DFT results

crystal  space group  case  experiment  theory  result
calcium fluoride (CaF<sub>2</sub>)  Fm-3m  -  -  DFT-PBEsol  conduction-band effective mass 0.55 m0
L12 scandium trialuminide  -  at 15 GPa  -  DFT-PBE  calculated energy band gap 0.00 eV
calcium scandate (CaSc<sub>2</sub>O<sub>4</sub>)  Pnma  -  -  DFT-r2SCAN  m*<sub>DOS</sub>,e 1.14 m0; smallest principal value of the conduction-band effective mass tensor 0.65 m0; electron effective mass in the heaviest direction 1.97 m0; splitting between the lowest and next conduction bands at the conduction band minimum 0.51 eV; m*<sub>DOS</sub>,h 2.79 m0; hole effective mass in the lightest direction 1.44 m0
CaRhSn<sub>2</sub>  Cmcm  -  -  DFT-r2SCAN  magnetization M 0.00 Bohr magnetons per atom
MgNi<sub>2</sub>B<sub>2</sub>  I4/mmm  -  -  DFT-r2SCAN  ρ(300 K) 15.1 μΩ cm
In<sub>3</sub>PAsSb  Imm2  (100) surface, 8.7 Å film  -  DFT-HSE06  surface electron affinity (EA) 3.80 eV
BaPdTe2  Cmcm  -  -  optB86b-vdW  average volume per atom 33.2 Å³/atom
Li<sub>2</sub>CdTeI<sub>2</sub>  Imm2  -  -  r2SCAN+rVV10, with polar phonons by Feynman's polaron  Fröhlich polaron mass for electrons 0.367 m0; large-polaron mass m<sub>pol</sub> (holes) 1.440 m0
rutile-type silica  -  -2.4% uniaxial strain along [110]  unstrained SiO2 (P42/mnm): optical gap 8.75 eV (single crystal, 290 K, optical absorption threshold)  HSE06@PBE  calculated energy band gap 7.72 eV
TmNi2Ge2  I4/mmm, No. 139  -  -  DFT-r2SCAN  ΔH<sub>f</sub> -0.70 eV/atom
CuGaBr<sub>4</sub>  P2/m  -  -  PET-OMAD-S+D3(BJ) (machine-learned potential)  Hill shear modulus 11.37 GPa; isotropic Young's modulus in the Voigt–Reuss–Hill (VRH) scheme 30.10 GPa; isotropic Poisson ratio (VRH) 0.324
indium bismuthide (InBi)  P4/nmm  compare: structure  -  RPBE against the same structure  RPBE energy above the lower-energy polymorph in the attempt's report 33 meV/atom
Zr<sub>5</sub>GaSb<sub>3</sub>  Cmcm  -  -  DFT-r2SCAN  ΔH<sub>f</sub> -0.75 eV/atom
Ca<sub>4</sub>O<sub>3</sub>  R-3m  -  -  r2SCAN+rVV10  calculated energy band gap 0.00 eV
CuNb  Cmcm  -  -  PET-MAD-S 1.6 (machine-learned potential)  lowest Γ-point phonon frequency excluding acoustic modes (imaginary reported as negative) 111.8 cm-1
strontiofluorite (strontium fluoride)  -  +0.75% biaxial strain in the (110) plane  -  DFT-r2SCAN  conduction-band effective mass 0.52 m0
HP2O2F3  P-1  -  -  r2SCAN+D3  magnetization M 0.00 Bohr magnetons per atom
rock-salt germanium selenide  -  -  GeSe (Pnma): volume 22.91 Å³/atom (diffraction)  r2SCAN+rVV10  average volume per atom 21.9 Å³/atom
Zr<sub>2</sub>AsPo<sub>2</sub>  R-3m  -  -  DFT-r2SCAN  r2SCAN resistivity of a square wire of width 8 nm at room temperature 55.8 μΩ cm
FeVO<sub>3</sub>  Pna2<sub>1</sub>  -  -  r2SCAN+U  average volume per atom 9.8 Å³/atom
K<sub>2</sub>Dy<sub>3</sub>O(BO<sub>3</sub>)<sub>3</sub>  Cm  temperature: 300  -  PET-OMat, anharmonic (SCPH), static frequency at 300 K, on a structure that the potential relaxed and DFT didn't  static ω(Γ) of the lowest optical branch at room temperature (SCPH, MLIP) 49 cm-1
magnesium aluminate spinel  Fd-3m  -  density 3.6 g/cm³ (spinel, 298 K)  DFT-HSE06  calculated direct band gap 7.22 eV; volumetric mass density 3.59 g/cm3; signed distance to the hull of all other phases (positive above) -47 meV/atom
NiFeO<sub>2</sub>  C2/m  -  -  r2SCAN+U+rVV10  ΔH<sub>f</sub> -1.33 eV/atom
InAlSe<sub>3</sub>  Cmc2<sub>1</sub>  -  -  r2SCAN+rVV10  conduction-band effective mass 0.23 m0
α-sodium antimony disulfide  -  pair: Na Sb  -  PET-MAD scaled to r2SCAN+rVV10, in a cluster expansion on structures that the potential relaxed and DFT didn't  DFT-scaled disordering temperature from a machine-learning potential's cluster expansion 983 K; complete disordering temperature (MLIP-based cluster expansion, scaled to DFT) 1000 K; degree of antisite disorder at T = 1000 K from an ML-potential cluster expansion rescaled to DFT 41.6 %; DFT-scaled ordering energy (ML potential cluster expansion) 32 meV/atom
TiCo  R-3m  -  TiCo (Pm-3m): formation enthalpy -82.6 kJ/mol (298 K, direct synthesis calorimetry)  MACE-MPA-0 (machine-learned potential)  ΔH<sub>f</sub> -0.08 eV/atom
KIr2SiB  I4mm  -  -  DFT-r2SCAN  volumetric mass density 7.81 g/cm3; E<sub>coh</sub> per atom 5.63 eV/atom; electronic DOS g(E<sub>F</sub>) 0.03 per eV per atom
Ti<sub>5</sub>Nb<sub>2</sub>In<sub>2</sub>B<sub>10</sub>  P-6m2  no spin  -  DFT-PBE  ΔH<sub>f</sub> -0.84 eV/atom
Cs<sub>12</sub>Ag<sub>6</sub>F<sub>19</sub>  P-1  -  -  DFT-r2SCAN  volumetric mass density 5.09 g/cm3; signed distance to the hull of all other phases (positive above) 19 meV/atom; E<sub>coh</sub> per atom 3.43 eV/atom; electronic DOS g(E<sub>F</sub>) 0.20 per eV per atom
MgZnO<sub>2</sub>  P3m1  +1% biaxial strain in the (0001) plane  -  PET-OMAD-S (machine-learned potential)  strain energy per atom 1.359 meV/atom; average in-plane stress (σ<sub>xx</sub> + σ<sub>yy</sub>)/2 (tensile > 0) 1.808 GPa
In<sub>2</sub>Ga<sub>4</sub>SeS<sub>5</sub>  Cm  isolated sheet, 2 layers  -  PBE+D3(BJ)  cleaving energy 0.31 J/m²
InTe  Fm-3m  (111) surface  -  DFT-PBE  surface energy per unit area 0.22 J/m²